a Pourbaix diagram (r²SCAN, with tabulated energies of ions and oxides) run on orthorhombic Mg2Ag3Ga [Cmmm], pH: 7 finished: ΔG_pbx (pH 7, 1.23 V) = 3.15 eV per atom, dissolved plus gaseous atom fraction on an O- and H-free basis (pH = 7, E = 1.23 V) = 83 %, Pilling–Bedworth ratio for the O-containing solids formed at pH 7 and 1.23 V = 0.2
a Pourbaix diagram (r²SCAN, with tabulated energies of ions and oxides) run on monoclinic LuBiO4 [P2/c], pH: 7 finished: ΔG_pbx (pH 7, 1.23 V) = 0.07 eV per atom, dissolved plus gaseous atom fraction on an O- and H-free basis (pH = 7, E = 1.23 V) = 50 %, Pilling–Bedworth ratio for the O-containing solids formed at pH 7 and 1.23 V = 0.6